DFT results

At the r²SCAN+rVV10 level, Zr3GeTe3 in I4132, cubic (remark: metallic, and in good metals electrons carry most of the heat) shows a Pugh's ratio B/G of 1.49, a longitudinal speed of sound of 4.40 km/s, a transverse sound velocity of 2.62 km/s, an average speed of sound of 2.90 km/s, a θ_Debye of 293 K and a κ_min of 0.62 W/m·K.
According to r2SCAN meta-GGA, D022 Pd3V (remark: metallic, and in good metals electrons carry most of the heat) has a Pugh's ratio B/G of 2.43, a longitudinal speed of sound of 5.21 km/s, a transverse sound velocity of 2.68 km/s, an average speed of sound of 3.01 km/s, a θ_Debye of 367 K and a κ_min of 0.99 W/m·K. As measured, it has a longitudinal speed of sound of 5.14 km/s (by ultrasonic measurement, on a polycrystal) and a transverse speed of sound of 2.66 km/s (by ultrasonic measurement, on a polycrystal).
According to r2SCAN meta-GGA, Ga2ZnAgSc4 in R-3m, rhombohedral (remark: metallic, and in good metals electrons carry most of the heat) has a Pugh's ratio B/G of 1.79, a longitudinal speed of sound of 5.28 km/s, a transverse sound velocity of 2.99 km/s, an average speed of sound of 3.33 km/s, a θ_Debye of 371 K and a κ_min of 0.88 W/m·K.
According to r2SCAN meta-GGA, Sn4AuRh in P4/mmm, tetragonal (remark: metallic, and in good metals electrons carry most of the heat) has a Pugh's ratio B/G of 3.85, a longitudinal speed of sound of 3.65 km/s, a transverse sound velocity of 1.60 km/s, an average speed of sound of 1.81 km/s, a θ_Debye of 189 K and a κ_min of 0.47 W/m·K.
At the r2SCAN meta-GGA level, SnPdPr in P-62m, hexagonal (remark: metallic, and in good metals electrons carry most of the heat) shows a Pugh's ratio B/G of 2.11, a longitudinal speed of sound of 4.19 km/s, a transverse sound velocity of 2.25 km/s, an average speed of sound of 2.52 km/s, a θ_Debye of 262 K and a κ_min of 0.59 W/m·K.
At the r2SCAN meta-GGA level, KCu2S2O10H2 in C2/m, monoclinic shows a Pugh's ratio B/G of 1.75, a longitudinal speed of sound of 4.52 km/s, a transverse sound velocity of 2.57 km/s, an average speed of sound of 2.86 km/s, a θ_Debye of 378 K and a κ_min of 1.1 W/m·K.
According to r²SCAN+rVV10, C8H9N3O2 in P-1 has a Pugh's ratio B/G of 2.40, a longitudinal speed of sound of 3.79 km/s, a transverse sound velocity of 1.96 km/s, an average speed of sound of 2.20 km/s, a θ_Debye of 318 K and a κ_min of 1.0 W/m·K.
According to r2SCAN meta-GGA, Ni2MgY2 in P4/mbm, tetragonal (remark: metallic, and in good metals electrons carry most of the heat) has a Pugh's ratio B/G of 2.58, a longitudinal speed of sound of 4.61 km/s, a transverse sound velocity of 2.33 km/s, an average speed of sound of 2.61 km/s, a θ_Debye of 286 K and a κ_min of 0.70 W/m·K.
At the r2SCAN meta-GGA level, V2GeN in P63/mmc, hexagonal (remark: metallic, and in good metals electrons carry most of the heat) shows a Pugh's ratio B/G of 1.90, a longitudinal speed of sound of 6.44 km/s, a transverse sound velocity of 3.58 km/s, an average speed of sound of 3.99 km/s, a θ_Debye of 520 K and a κ_min of 1.5 W/m·K.
At the r²SCAN+rVV10 level, Rb4GeP4S12 in C2/c, monoclinic shows a Pugh's ratio B/G of 1.99, a longitudinal speed of sound of 2.99 km/s, a transverse sound velocity of 1.64 km/s, an average speed of sound of 1.83 km/s, a θ_Debye of 182 K and a κ_min of 0.39 W/m·K.
At the r²SCAN+U level, TaCrO4 in I41md, tetragonal shows a Pugh's ratio B/G of 2.04, a longitudinal speed of sound of 7.16 km/s, a transverse sound velocity of 3.90 km/s, an average speed of sound of 4.35 km/s, a θ_Debye of 584 K and a κ_min of 1.7 W/m·K.
According to r2SCAN meta-GGA, Ta4CuS8 in F-43m, cubic (remark: metallic, and in good metals electrons carry most of the heat) has a Pugh's ratio B/G of 2.36, a longitudinal speed of sound of 4.59 km/s, a transverse sound velocity of 2.39 km/s, an average speed of sound of 2.67 km/s, a θ_Debye of 299 K and a κ_min of 0.74 W/m·K.
At the r²SCAN+rVV10 level, K3AsSe3 in P213, cubic shows a Pugh's ratio B/G of 1.89, a longitudinal speed of sound of 3.00 km/s, a transverse sound velocity of 1.67 km/s, an average speed of sound of 1.86 km/s, a θ_Debye of 175 K and a κ_min of 0.35 W/m·K.
According to r2SCAN meta-GGA, Hf3ZrN2 in P-3m1 (remark: metallic, and in good metals electrons carry most of the heat) has a Pugh's ratio B/G of 1.78, a longitudinal speed of sound of 5.21 km/s, a transverse sound velocity of 2.95 km/s, an average speed of sound of 3.28 km/s, a θ_Debye of 390 K and a κ_min of 0.99 W/m·K.
According to r2SCAN meta-GGA, LaNiCu2Ga in Imm2 (remark: metallic, and in good metals electrons carry most of the heat) has a Pugh's ratio B/G of 5.66, a longitudinal speed of sound of 3.99 km/s, a transverse sound velocity of 1.51 km/s, an average speed of sound of 1.71 km/s, a θ_Debye of 198 K and a κ_min of 0.59 W/m·K.
According to r2SCAN meta-GGA, Al2CuTi3C in Fd-3m, cubic (remark: metallic, and in good metals electrons carry most of the heat) has a Pugh's ratio B/G of 1.31, a longitudinal speed of sound of 8.15 km/s, a transverse sound velocity of 5.01 km/s, an average speed of sound of 5.53 km/s, a θ_Debye of 690 K and a κ_min of 1.8 W/m·K.